First-principles data

Sc2Ga3N5 [Imm2]; HSE06; calculated band-gap energy: 3.7 eV
Mg₂MnReN₄ [I-42m, #121]; r²SCAN; calculated band-gap energy: 0.0 eV
Sc₂RhZn [Pmma, #51]; r²SCAN; calculated band-gap energy: 0.0 eV
Ca(BF₄)₂ [C2/m, #12]; HSE06; calculated band-gap energy: 10.9 eV
InGaS₃ [Cmc2₁, #36]; HSE06; calculated band-gap energy: 2.6 eV [lab value: InGaS3 (P61): band gap 2.73 eV (imaging spectroscopic ellipsometry)]
tetragonal Cu₃AsS₄, uniaxial [100] strain of +3%; PBEsol; calculated band-gap energy: 0.0 eV [lab value: unstrained Cu3AsS4 (I-42m): band gap 1.2 eV]
C14H8F12FeP2 [C2/c]; r2SCAN+rVV10; calculated band-gap energy: 3.1 eV
SrBiO₂I [Cmcm, #63]; HSE06; calculated band-gap energy: 3.9 eV
zircon-type ErVO₄; vdW-DF3-opt2 (remark: 4f levels left out); calculated band-gap energy: 2.9 eV
Co2IrO6 [P42/mnm]; HSE06; calculated band-gap energy: 1.1 eV
Be(NO₃)F [I2₁2₁2₁, #24]; an optimally tuned hybrid; calculated band-gap energy: 9.2 eV
half-Heusler YNiBi [F-43m]; HSE06; calculated band-gap energy: 0.3 eV
Fr₂TlGaCl₆ [Fm-3m, #225], in the Fr₂TlInCl₆ lattice; PBE0-1/3; calculated band-gap energy: 5.2 eV
uzonite (As₄S₅), at p = 1 GPa; TASK; calculated band-gap energy: 2.4 eV
KHoBeF6 [P21/m]; HSE06 (remark: 4f levels left out); calculated band-gap energy: 9.9 eV
InAl₄N₂P₃ [R3m, #160], biaxial ε_∥ = -1%, (0001) plane; GW (G0W0@r2SCAN); calculated band-gap energy: 0.9 eV